crystal; symmetry; case; theory; remark; result; expt.
Hf2SnSiO8; Cmm2; -; HSE06; -; calculated smallest direct gap 4.717 eV; -
InAlN2; R-3m; at 7.5 GPa; DD-PBE0; -; calculated smallest direct gap 3.658 eV; Al0.5In0.5N (alloy, wurtzite, P63mc): optical gap 2.56 eV (film, sputtered on sapphire, degenerate n-type 10^20-10^21 cm-3, Burstein-Moss shifted)
RbAuICl; R3m; -; evGW@r2SCAN; -; calculated smallest direct gap 7.137 eV; -
Mg2Ga2S5; P-3m1; -; HSE06+D3; -; "calculated smallest direct gap 2.442 eV; hole mass (harmonic mean over directions) 0.815 m_e"; -
SrCd2O3; Immm; -; DD-RSH-CAM; -; calculated smallest direct gap 2.962 eV; -
Zn2HfO4; C2/m; +1% biaxial strain in the (010) plane, other dimensions held; DD-RSH-CAM+SOC; -; calculated smallest direct gap 6.055 eV; -
CHBr3; P63; at 3 GPa; DD-r2SCANH; -; calculated smallest direct gap 6.049 eV; -
rhombohedral Al4C3; -; -; DD-r2SCANH; -; calculated smallest direct gap 3.145 eV; -
CsHSe; I4mm; -; vdW-DF2; -; calculated smallest direct gap 2.042 eV; -
Sn2SSe; -; 2D form; PBE0@PBE; -; calculated smallest direct gap 1.889 eV; -
Mg3STe2; Imm2; -; r2SCANh; -; calculated smallest direct gap 3.184 eV; -
Sc2S2Se; Immm; -; M06; -; calculated smallest direct gap 3.231 eV; -
MgSiO3 post-perovskite; -; +1% uniaxial strain along [010]; DD-r2SCANH; -; calculated smallest direct gap 8.893 eV; unstrained MgSiO3 (enstatite, Pbca): band gap 8.8 eV (300 K, normal-incidence specular reflectance)
Ta2WO8; Cm; +2.25% biaxial strain in the (001) plane, other dimensions held; PBEsol; doubtful; calculated smallest direct gap 1.847 eV; -
half-Heusler HfPtGe; F-43m; +2.4% uniaxial strain along [001]; HSE06; -; "calculated smallest direct gap 1.845 eV; energy relative to the unstrained cell 4.661 meV/atom; uniaxial stress, positive in tension 3.226 GPa"; -
ZnIn2Se4; P-42m; -2% biaxial strain in the (001) plane; evGW0@PBEsol; -; calculated smallest direct gap 1.860 eV; unstrained ZnIn2Se4 (alloy, I-42m): smallest direct gap 1.82 eV
CsGaSe2; C2/c; -; evGW@r2SCAN; -; calculated smallest direct gap 4.755 eV; -
Ba2BiI; R-3m; -; r2SCAN0; -; calculated smallest direct gap 2.362 eV; -
MoO3; Cmcm; -1% uniaxial strain along [010]; HSE06; -; calculated smallest direct gap 1.922 eV; MoO3 (orthorhombic alpha-MoO3, Pnma): smallest direct gap 3.2 eV (nanostructure, diffuse reflectance spectroscopy)
ST12 Ge; -; -1.5% biaxial strain in the (001) plane; WC; -; calculated smallest direct gap 0.505 eV; -
Ba2PbTeO6; C2/m; -; LAK; -; calculated smallest direct gap 3.719 eV; -
POFCl2; P21/c; at 6 GPa; vdW-DF2; -; calculated smallest direct gap 5.538 eV; -
Na2ZnPbSeS3; Cm; -; LDA; -; calculated smallest direct gap 0.236 eV; -
RbSr2TaO5; Immm; -; SCAN; -; calculated smallest direct gap 3.893 eV; -